Computed values

Cu₁₂Sb₄S₁₃ (I-43m) was studied in revPBE, where its V/N equals 20 Å³/atom. As measured, it has a volume of 19.00 Å³/atom (295 K, diffraction).

Sr₂Au₂Sn (C2/m) was studied in PET-MAD-S 1.6 (machine-learned potential), where its V/N equals 27 Å³/atom.

Within PBEsol, BeCd3STe3 (R3m) is found to have a V/N of 29 Å³/atom.

BaAgBSe₃ (C2/m) (pressurized to 6 GPa) was studied in MACE-MPA-0 (machine-learned potential), where its V/N equals 23 Å³/atom.

Ta₃Au (P4/mmm) was studied in r2SCAN, where its V/N equals 18 Å³/atom. In experiments on Ta3Au (Pm-3n), the volume is 17.78 Å³/atom (diffraction).

Na₂TlBi (Fm-3m) was studied in r2SCAN+rVV10, where its V/N equals 27 Å³/atom.

Within r2SCANh, Ge₇Si₈SeS₃₂ (P2) is found to have a V/N of 23 Å³/atom.

A chemically disordered alloy of (FeₓGa₁₋ₓ)₂O₃ (x = 0.25) (R-3c) was studied in r2SCAN+U, where its V/N equals 10 Å³/atom.

Within r2SCAN, Hf₆SiAs₂ (P3) is found to have a V/N of 19 Å³/atom.

Within r2SCAN, ScMn₃Rh₃P₄ (P-6m2) is found to have a V/N of 14 Å³/atom.

Cs2SICl3Br2 (Fmm2) was studied in LDA, where its V/N equals 30 Å³/atom.

Within PBEsol, Cs₃AuI₂ (I4/mmm) is found to have a V/N of 53 Å³/atom.